DFT-r2SCAN gives ScOs3B4 in Cmcm a formation enthalpy of -0.50 eV atom⁻¹.
DFT-PBE predicts that B2 TiFe has a formation enthalpy of -0.43 eV atom⁻¹. In experiments on it, the formation enthalpy is -45 kJ/mol (298 K, solution calorimetry in liquid Al).
DFT-r2SCAN gives Sc3MgB8 in P6/mmm a formation enthalpy of -0.72 eV atom⁻¹.
DFT-r2SCAN predicts that Pd3CuAg2 in P-3m1 has a formation enthalpy of -0.07 eV atom⁻¹.
r2SCAN+rVV10 predicts that Cs2Te2 in Pbam has a formation enthalpy of -1.10 eV atom⁻¹.
r2SCAN+U predicts that Ca2GeV2O8 in C2/m has a formation enthalpy of -2.72 eV atom⁻¹.
LAK gives tetragonal Na3PS4 in P-421c a formation enthalpy of -1.08 eV atom⁻¹.
DFT-HSE06 gives MnVFeSi in F-43m (1 + 1 superlattice) (remark: not the ground state; doubtful: it includes the strain energy of another functional's geometry) a formation enthalpy of -0.15 eV atom⁻¹.
r2SCAN+U predicts that Cs2MnF6 (cesium hexafluoromanganate(IV)) in Fm-3m has a formation enthalpy of -2.95 eV atom⁻¹.
DFT-PBEsol gives Zr2Ti2Ag in Cmmm a formation enthalpy of -0.01 eV atom⁻¹.
DFT-r2SCAN predicts that V3Mo3Sb2 in R32 has a formation enthalpy of -0.15 eV atom⁻¹.
r2SCAN+rVV10 gives Mg10(CN2)9Cl2 in P-3m1 a formation enthalpy of -0.89 eV atom⁻¹.
DFT-r2SCAN gives Ta5Ru in C2/m a formation enthalpy of -0.22 eV atom⁻¹.
DFT-HSE06 gives SrYB2O6 in R-3 a formation enthalpy of -2.75 eV atom⁻¹.
DFT-r2SCAN gives HfTiAgAu in P4mm a formation enthalpy of -0.31 eV atom⁻¹.
MS-B86bl gives Cu2In in C2/m (remark: doubtful: it includes the strain energy of another functional's geometry) a formation enthalpy of 0.05 eV atom⁻¹. When Cu2In (η, P63/mmc) is measured, the formation enthalpy is -24 kJ/mol.
DFT-r2SCAN gives Pt2MnAl in P4/mmm a formation enthalpy of -0.93 eV atom⁻¹.
DFT (LDA) predicts that K2PtF4Cl2 in I4/mmm has a formation enthalpy of -2.00 eV atom⁻¹.
DFT-r2SCAN predicts that HgCdP4 in Pc has a formation enthalpy of -0.11 eV atom⁻¹.
optB88-vdW predicts that CaScSe2 in P4/mmm has a formation enthalpy of -1.94 eV atom⁻¹.
DFT-PBEsol predicts that MgCo8Ru3 in P-3m1 has a formation enthalpy of 0.21 eV atom⁻¹.
DFT-r2SCAN predicts that Pd12PtAu3 in P4/mmm has a formation enthalpy of -0.04 eV atom⁻¹.
DFT-r2SCAN predicts that Sr3MgRe2N6 in P-3m1 has a formation enthalpy of -0.88 eV atom⁻¹.
DFT-PBEsol predicts that ZrSn2O6 in P-31m has a formation enthalpy of -2.27 eV atom⁻¹.
PET-OMat-S (machine-learned potential) gives Co2Al2Cu3 in I4mm a formation enthalpy of -0.17 eV atom⁻¹.
MS0 predicts that CrAu5 in Pmmm has a formation enthalpy of -0.07 eV atom⁻¹.
DFT-r2SCAN predicts that Ti2VC3 in Immm has a formation enthalpy of -0.81 eV atom⁻¹.
DFT-r2SCAN predicts that TaWV2P4 in Fmm2 has a formation enthalpy of -0.81 eV atom⁻¹.
DFT-r2SCAN predicts that W6Fe7 μ phase has a formation enthalpy of 0.13 eV atom⁻¹.
DFT-r2SCAN gives LaPd2Zn in Pnma a formation enthalpy of -0.77 eV atom⁻¹.
DFT-HSE06 predicts that Cr2N (dichromium nitride) in P42/mnm (remark: doubtful: it includes the strain energy of another functional's geometry) has a formation enthalpy of 0.49 eV atom⁻¹. Measurements on Cr2N (hexagonal, P-31m) find a formation enthalpy of -25.2 kcal/mol.
r2SCAN+rVV10 gives Sr4P2Se in Fd-3m a formation enthalpy of -1.50 eV atom⁻¹.